First-principles data

rock-salt AgCl by PET-OMAD-S (machine-learned potential) -> volume 20.2 Å³/atom; vs expt.: volume = 21.33 Å³/atom (diffraction)
EuBeSi (P6₃/mmc, hexagonal) by r2SCAN -> volume 19.6 Å³/atom
WS₂ (P31m, trigonal) by PBE -> volume 21.7 Å³/atom; vs expt.: WS2 (R3m): volume = 17.74 Å³/atom (diffraction)
MnFeF₆ (I4/mmm, tetragonal) by r2SCAN+U -> volume 14.4 Å³/atom
PtPd₃Si₄ (Cmc2₁, orthorhombic) by PBEsol -> volume 14.7 Å³/atom
CsCl-type LuAu, +3% biaxial strain parallel to (001) by r2SCAN -> volume 22.1 Å³/atom; vs expt.: unstrained LuAu (Pm-3m): volume = 21.35 Å³/atom (diffraction)
ZrSiC2 (P3m1) by LDA -> volume 12.8 Å³/atom
Li2Si2O5 (Ccc2) by r2SCAN+U+rVV10 -> volume 11.2 Å³/atom; vs expt.: volume = 11.23 Å³/atom (293 K, diffraction)